{"compound": "EuOsRhSi2", "space_group": "No. 119", "method": "DFT (r2SCAN)", "EFG V_zz (Si) [×10²¹ V/m²]": -2.43, "Si-site field-gradient asymmetry parameter": 0.94}
{"compound": "double perovskite Cs2AgAuCl6", "space_group": "No. 139", "system": "+2.4% strain along [001], no Poisson relaxation", "method": "DFT (PBEsol)", "softest optical mode frequency at q = 0 (negative if unstable) [cm^-1]": 33.37}
{"compound": "MgZn2Ge6As8", "space_group": "No. 212", "method": "DFT (r2SCAN)", "density ρ [g/cm3]": 4.98, "signed distance to the hull of all other phases (positive above) [meV atom⁻¹]": 32, "E_coh [eV/atom]": 3.17}
{"compound": "CdAu2F8", "space_group": "No. 124", "method": "r²SCAN shifted to the HSE06 gap", "direct absorption onset at α = 1 μm⁻¹ [eV]": 4.59, "calculated onset energy in excess of the band gap E_g [eV]": 0.65, "direct absorption onset at α = 10 μm⁻¹ [eV]": 6.22, "optical absorption coefficient for vertical transitions at a wavelength of 589 nm [per μm]": 0.00, "theoretical maximum power conversion efficiency of a 0.5 μm thick solar cell from direct absorption [%]": 0.0}
{"compound": "Rb4Bi2O5", "space_group": "No. 8", "method": "DFT (r2SCAN)", "average net Bader charge per Rb atom [e]": 0.84, "average net Bader charge per Bi atom [e]": 1.53, "average net Bader charge per O atom [e]": -1.28}
{"compound": "Ba2GeSi", "space_group": "P21/m", "method": "DFT (r2SCAN)", "imaginary part of the interband dielectric function at 0.5 eV": 14, "imaginary part of the interband dielectric function at 0.75 eV": 14, "imaginary part of the interband dielectric function at 1 eV": 15, "imaginary part of the interband dielectric function at 1.25 eV": 8.5, "imaginary part of the interband dielectric function at 1.5 eV": 7.7, "imaginary part of the interband dielectric function at 2 eV": 11}
{"compound": "Ba2NdSbO6", "space_group": "No. 148", "system": "substitutional vanadium impurity at the Sb site", "method": "hybrid DFT (HSE06)", "remark": "4f levels left out", "(2-/4-) charge transition level above the VBM [eV]": 4.68, "(2-/4-) charge transition level below the CBM [eV]": 1.05}
{"compound": "tetragonal PtS", "method": "DFT (PBEsol)", "volume [Å3/atom]": 18.3, "measured": "volume = 18.36 Å³/atom (diffraction)"}
{"compound": "K2SrThS4", "space_group": "No. 10", "method": "r²SCAN+rVV10", "bulk-to-shear modulus ratio": 1.62, "longitudinal sound velocity [km s⁻¹]": 4.39, "transverse elastic wave velocity v_t [km s⁻¹]": 2.56, "mean sound speed [km s⁻¹]": 2.84, "Debye temperature T_D [K]": 277, "amorphous limit of the lattice thermal conductivity [W/m-K]": 0.57}
{"compound": "Ca2CuGe", "space_group": "No. 11", "method": "DFT (r2SCAN)", "EFG V_zz (Cu) [×10²¹ V/m²]": -7.34, "Cu-site field-gradient asymmetry parameter": 0.99, "Cu quadrupolar coupling magnitude [MHz]": 39.0, "highest Cu NQR frequency [MHz]": 22.5, "EFG V_zz (Ge) [×10²¹ V/m²]": 4.34, "Ge-site field-gradient asymmetry parameter": 0.47}
{"compound": "NiPtRhO6", "space_group": "No. 163", "method": "r²SCAN+U", "nearest-neighbour Rh–O distance [Å]": 1.95, "nearest-neighbour Pt–O distance [Å]": 1.97, "nearest-neighbour Ni–O distance [Å]": 2.06}
{"compound": "Cu2O", "space_group": "No. 224", "system": "under uniaxial strain of -1.5% in the [110] direction", "method": "DFT (r2SCAN)", "softest optical mode frequency at q = 0 (negative if unstable) [cm^-1]": 70.20}